DFT results

We ran r²SCAN on K₂Li₃FeS₄ [C222] and found that its maximum local moment m_max is 3.60 μB, its magnetization is 0.00 T and its energy gain of the FM state over the most stable alternative spin configuration is -27 meV per magnetic atom.
When niccolite (NiAs) (-0.75% axial strain in the [0001] direction) is calculated with CHGNet 0.3.0 (machine-learned potential) (remark: without LO-TO splitting), the top zone-centre optical mode is 192 cm-1.
We ran PBEsol on O replacing N (O_N) (site 1 of 3) in ordered Zr₀.₂Ti₀.₈N [Immm] (20% O-doped) and found that its DOS near EF (about ±0.4 eV) is 0.469 states/eV per atom.
We ran PBEsol+D3(BJ) on defect chalcopyrite HgAl2Se4 [I-4] and found that its volume per atom is 24.1 Å^3/atom. When it is measured, the volume is 24.99 Å³/atom (diffraction).
We ran PBEsol+DMFT at 600 K, paramagnetic on Mn₇O₈ [Fm-3m] (double counting: following, kelvin: 600) and found that its Eg (DMFT, paramagnetic) is 3.3 eV, its largest screened local moment along one axis from paramagnetic DMFT is 4.8 μB and its largest instantaneous local magnetic moment along one axis from DMFT is 4.85 μB.
When Ba₃SrNb₂O₉ [P6₃/m] is calculated with r²SCAN, the computed band-gap energy is 4.12 eV.
When double perovskite Ba₂ZnMoO₆ is calculated with r²SCAN, the crystallographic density Dx is 6.62 g/cm³, the energy relative to the most stable decomposition products is -6 meV per atom and the cohesive energy per atom is 5.41 eV per atom.
We ran PET-MAD-S 1.6 (machine-learned potential) on zinc-blende InP [F-43m] and found that its volume per atom is 25.7 Å^3/atom. Experimentally, it has a volume of 25.41 Å³/atom (diffraction).
When K₂Si₄S₉ [P1] (compare: mixture) is calculated with PBE against the same mixture, the ΔE_PBE vs. competing-phase mixture is 80 meV per atom.
We ran EAM (force field) on CoCuAl₃ [P3m1] and found that its bulk elastic modulus is 90 GPa.
We ran VASP (HSE06, coarse mesh) on GaSb at +1.6% strain and found that its radiative coefficient B is 2.03 10⁻¹⁰ cm³/s, its base-10 logarithm of the direct electron Auger coefficient is -28.30 cm⁶/s and its valley offset ΔE from Γ to the lower of X and L is 0.274 eV.
When Th₂Ge [I4/mcm] is calculated with r²SCAN, the ρ(300 K) is 21.8 μΩ-cm.
When a neutral vacancy on the O sublattice (V_O) in BaSnAs₂O₆ [R-3m] is calculated with PBEsol, the total magnetic moment change ΔM upon vacancy formation is 0.00 μB.
When Ta₆NbC₇ [Immm] (+1% equibiaxial strain in (001), other strain components zero) is calculated with r²SCAN, the DOS near EF (about ±0.4 eV) is 0.315 states/eV per atom, the E_strain is 5.571 meV per atom and the average in-plane stress (tensile positive) is 7.817 GPa.
We ran r²SCAN on EuBPO₅ [P3₁21] (remark: the magnetic order is undecided) and found that its magnetic moment per atom is 0.88 μB/atom.
When Aurivillius-phase SrBi₂Ta₂O₉ [Cmc2₁] is calculated with r²SCAN, the crystallographic density Dx is 8.66 g/cm³, the energy relative to the most stable decomposition products is -19 meV per atom and the cohesive energy per atom is 6.02 eV per atom. Measurements on it find a density of 8.801 g/cm³ (from XRD lattice parameters).
We ran r2SCAN+U on MnO [P63/mmc] and found that its crystallographic density Dx is 5.36 g/cm³ and its energy relative to the most stable decomposition products is 23 meV per atom. Experimentally, MnO (manganosite, Fm-3m) has a density of 5.36 g/cm³.
We ran r²SCAN on the (2-1-11) surface of ScHf10N12 [P-31m] and found that its γ_surf is 2.07 J/m².
When HfZrN₂I₂ [Pmm2] is calculated with HSE06, the computed direct band gap is 2.38 eV.
We ran r²SCAN on YRu3B2 [P6/mmm] and found that its r2SCAN resistivity of a square wire of width 8 nm at room temperature is 30.0 μΩ-cm.
When rutile GeO₂ is calculated with PET-OMAD-S (machine-learned potential), the bulk elastic modulus is 228 GPa. In experiments on it, the bulk modulus is 265 GPa (rutile type, K' fixed at 4, high-pressure X-ray diffraction).
We ran LAK on LiAgSb₂ [P4/nmm] (remark: doubtful) and found that its DOS near EF (about ±0.2 eV) is 0.413 states/eV per atom.
We ran r²SCAN on FeZrS [F-43m] and found that its static k value is 39.1.
We ran PBEsol on Na₂Se₃ [Cmc2₁] and found that its electron effective mass m* is 0.32 mₑ.